{"formula": "double perovskite MoNiBa2O6", "xc": "r²SCAN+U", "largest atomic moment [μB]": 1.72, "magnetisation [T]": 0.00, "lead of parallel spins over the best other order [meV per magnetic atom]": -14, "lab value": "ordered moment = 2.04 μB (for Ni, neutron powder diffraction)"}
{"formula": "Mo2Si2O7", "sg": "P2_1/c", "xc": "r²SCAN+U", "largest atomic moment [μB]": 1.76, "magnetisation [T]": 0.00, "lead of parallel spins over the best other order [meV per magnetic atom]": -4}
{"formula": "Rh15MnNi8O32", "sg": "P1", "xc": "r²SCAN+U", "remark": "the magnetic order is undecided", "largest atomic moment [μB]": 3.41, "magnetisation [T]": 0.08, "lead of parallel spins over the best other order [meV per magnetic atom]": -9}
{"formula": "AcCrGe3", "sg": "P63/mmc", "xc": "r2SCAN", "largest atomic moment [μB]": 3.01, "magnetisation [T]": 0.00, "size of the spin polarisation at Fermi level [%]": 0.00, "lead of parallel spins over the best other order [meV per magnetic atom]": -56}
{"formula": "NiGa12O19", "sg": "C2/m", "xc": "r2SCAN", "largest atomic moment [μB]": 1.65, "magnetisation [T]": 0.00, "lead of parallel spins over the best other order [meV per magnetic atom]": -1}
{"formula": "AlBaO4", "sg": "P1", "xc": "r2SCAN", "remark": "the magnetic order is undecided", "largest atomic moment [μB]": 0.35, "magnetisation [T]": 0.05}
{"formula": "MnCo3", "sg": "P63/mmc", "xc": "PBEsol", "largest atomic moment [μB]": 1.95, "magnetisation [T]": 0.03, "size of the spin polarisation at Fermi level [%]": 52, "lab value": "Co0.75Mn0.25 (alloy, Fm-3m): ordered moment = 0.6 μB (for Co, average moment), saturation moment per atom = 0.5 μB (magnetisation)"}
{"formula": "Fe(BF4)F", "sg": "C2/c", "xc": "r²SCAN+U", "largest atomic moment [μB]": 3.38, "magnetisation [T]": 0.00, "lead of parallel spins over the best other order [meV per magnetic atom]": -19}
{"formula": "Ga2Ni3Zr", "sg": "P6_3/mmc", "xc": "r2SCAN", "remark": "the magnetic order is undecided", "largest atomic moment [μB]": 0.25, "magnetisation [T]": 0.00, "size of the spin polarisation at Fermi level [%]": 0.00, "lead of parallel spins over the best other order [meV per magnetic atom]": -2}
{"formula": "WV3S6", "sg": "P6_322", "xc": "r²SCAN+rVV10", "largest atomic moment [μB]": 2.13, "magnetisation [T]": 0.00, "lead of parallel spins over the best other order [meV per magnetic atom]": -32}
{"formula": "RuHf7O16", "sg": "P1", "xc": "r2SCAN", "largest atomic moment [μB]": 1.11, "magnetisation [T]": 0.00, "lead of parallel spins over the best other order [meV per magnetic atom]": -2}
{"formula": "Li3CrTi4N8", "sg": "C2/m", "xc": "PBEsol", "remark": "the magnetic order is undecided", "largest atomic moment [μB]": 0.16, "magnetisation [T]": 0.01, "size of the spin polarisation at Fermi level [%]": 11}
{"formula": "Bi4CoMn4", "sg": "C2/m", "xc": "r2SCAN", "largest atomic moment [μB]": 3.92, "magnetisation [T]": 0.96, "size of the spin polarisation at Fermi level [%]": 15, "lead of parallel spins over the best other order [meV per magnetic atom]": 16.6}
{"formula": "NiMnSc2O6", "sg": "R3", "xc": "r²SCAN+U", "remark": "the magnetic order is undecided", "largest atomic moment [μB]": 2.57, "magnetisation [T]": 0.11, "lead of parallel spins over the best other order [meV per magnetic atom]": -5}
{"formula": "rhombohedral chromium(III) sulfide", "sg": "R-3", "xc": "r2SCAN", "remark": "the magnetic order is undecided", "largest atomic moment [μB]": 2.65, "magnetisation [T]": 0.00, "lead of parallel spins over the best other order [meV per magnetic atom]": -18.7, "lab value": "ordered moment = 1.72 μB (β, for Cr, 4.2 K, Cr I site)"}
{"formula": "V2HfMg6O10", "sg": "P2_1/m", "xc": "r²SCANh", "largest atomic moment [μB]": 2.09, "magnetisation [T]": 0.00, "lead of parallel spins over the best other order [meV per magnetic atom]": -292}